First-principles data

Formula; Symmetry; Functional; Result; measured
monoclinic K2Li3FeO4; P21/c; HSE06; "max abs(m) in Fe atomic spheres 3.74 μB; max abs(m) in O atomic spheres 0.20 μB"; -
triclinic C22H22CuN8O4; P-1; HSE06; max abs(m) in Cu atomic spheres 0.71 μB; -
LiMnO2; Pmmn; HSE06; max abs(m) in Mn atomic spheres 3.27 μB; ordered moment 3.69 μB (for Mn, at 11 K, by neutron diffraction, on a powder)
MnSc2CrO6; P21/c; HSE06; "max abs(m) in Mn atomic spheres 3.30 μB; max abs(m) in Cr atomic spheres 2.42 μB"; -
triclinic Pb2Cu7(AsO4)6; P-1; HSE06; max abs(m) in Cu atomic spheres 0.78 μB; -
orthorhombic Mn2Si2O7; Cmcm; HSE06; max abs(m) in Mn atomic spheres 3.33 μB; -
monoclinic Sr2La2CuMnO8; C2/m; HSE06; "max abs(m) in Mn atomic spheres 2.65 μB; max abs(m) in Cu atomic spheres 0.68 μB"; -
RbNiVO4; R-3; HSE06; max abs(m) in Ni atomic spheres 1.71 μB; -